| compound | space group | case | experimental value | method | remark | result |
|---|---|---|---|---|---|---|
| sapphire (Al2O3) | - | Ru interstitial (Ru_{i}) | - | r2SCAN with HSE06 band edges | further charges may be stable | transition level above valence band (+3/+2) 1.87 eV; transition level below conduction band (+3/+2) 6.22 eV; transition level above valence band (+2/+1) 5.49 eV; transition level below conduction band (+2/+1) 2.61 eV |
| Ag6 Ba1 Ge2 | P4/mmm | - | - | r²SCAN | - | absorption of a small sphere in water (400 to 700 nm) 21 μm²/μm³; absorption of a small sphere in water (700 to 1350 nm) 6.8 μm²/μm³ |
| KAu(IO3)4 | C2 | at 300 K | - | r²SCAN | - | frequency below which heat is carried (50%) 29 cm-1; frequency below which heat is carried (90%) 241 cm-1 |
| Al1 Ge2 Ni8 | Immm | - | - | r²SCAN | - | resistivity times mean free path along worst axis 18.5 ×10⁻¹⁶ Ω m² |
| Ga2 In4 La3 | C2/m | - | - | r²SCAN | - | absorption of a small sphere in water (400 to 700 nm) 14 μm²/μm³; absorption of a small sphere in water (700 to 1350 nm) 5.9 μm²/μm³ |
| La3 Nb8 O24 | C2/m | - | - | r²SCAN | - | volume 14.0 Å³ per atom |
| Fe1 O4 U1 | Pca21 | - | - | r2SCAN+U | - | bulk over shear modulus 2.39; longitudinal sound speed 5.10 km/s; transverse sound speed 2.64 km/s; mean sound speed 2.96 km/s; Debye temperature 377 K; minimum lattice thermal conductivity 1.1 W/(m K) |
| Mn1 Mo5 Ta6 (101) surface | Immm | terminated by MoMn over 2 Ta and, on the other side, terminated by 2 Ta over 2 Mo, 2 Ta and 2 Mo | - | r²SCAN | - | mean surface energy 3.05 J/m²; mean tensile surface stress averaged over directions 2.7 N/m |
| Ba1 F4 Zn1 | Cmc21 | - | - | HSE06 | - | elastic constant C33 83.5 GPa; elastic constant C44 18.4 GPa; elastic constant C66 27.6 GPa |
| Ba1 Be4 Mg1 | P6/mmm | spin-orbit: if heavy | - | r²SCAN | - | logarithmic mean energy of the phonons that couple in r2SCAN, with any correction for spin-orbit coupling 16.5 meV; London penetration depth without defects in r2SCAN, with any correction for spin-orbit coupling 57 nm; coherence length without defects in r2SCAN, with any correction for spin-orbit coupling 263 nm; spread of the superconducting gap over the Fermi surface in r2SCAN, with any correction for spin-orbit coupling 70 %; product of λ and the phonons' mean square energy in r2SCAN, with any correction for spin-orbit coupling 516 meV²; depairing current density without defects 12 MA/cm² |
| AgBiP2S6 | P-1 | on the r2SCAN+rVV10 structure | band gap = 1.7 eV (powder, 295 K, diffuse reflectance) | evGW0 | - | computed least direct gap 2.43 eV |
| Li1 O4 Tl1 Zn2 | I-42m | - | - | r2SCAN shifted to the HSE06 gap | - | refractive index at long wavelengths 2.15; electronic permittivity 4.60; refractive index at 589 nm 2.44; birefringence at long wavelengths 0.010; birefringence at 589 nm 0.013; onset of direct absorption at 1 per μm 1.85 eV |
| Hf3 O4 | Cmc21 | - | - | r²SCAN | the magnetic order is undecided | largest atomic moment 0.15 μB; magnetisation 0.03 T; size of the spin polarisation at Fermi level 13 % |
| two-layer pseudowollastonite (CaSiO3) | - | substitutional C on the O site (CO), Wyckoff position 8f (0.11, 0.31, 0.75), at the chemical potential limit most favorable to the defect | - | r2SCAN with HSE06 band edges | further charges may be stable | formation energy with Fermi level at valence band top (charge -2) 12.49 eV |
| In2Se3 | C2/m | - | In2Se3 (hexagonal): density = 5.8 g/cm³ (298 K); In2Se3 (phase not stated): cohesive energy = 3.05 eV per atom (heats of formation) | r2SCAN+rVV10 | - | energy above hull 85 meV/atom; cohesive energy 3.27 eV/atom; density 5.43 g/cm³ |
| Se4 Sn1 Te1 | C2/m | conduction electrons | - | r2SCAN+SOC | The undoped crystal's own electrons and holes change the coefficient by 10 μV/K or more up to 10¹⁸ per cm³ at 300 K, up to 10¹⁹ at 600 K and up to 10²⁰ at 900 K, and the second set's often at heavier doping and lower temperature too. Those values hang on the gap, and on giving electrons and holes the same relaxation time. r2SCAN usually makes a gap too narrow. HSE06 gives these bands a gap of 0.47 eV | Seebeck coefficient at 300 K (doping 1e+18 per cm³) -385 μV/K; Seebeck coefficient at 300 K (doping 1e+19 per cm³) -250 μV/K; Seebeck coefficient at 300 K (doping 1e+20 per cm³) -103 μV/K; Seebeck coefficient at 300 K (doping 1e+21 per cm³) -31 μV/K |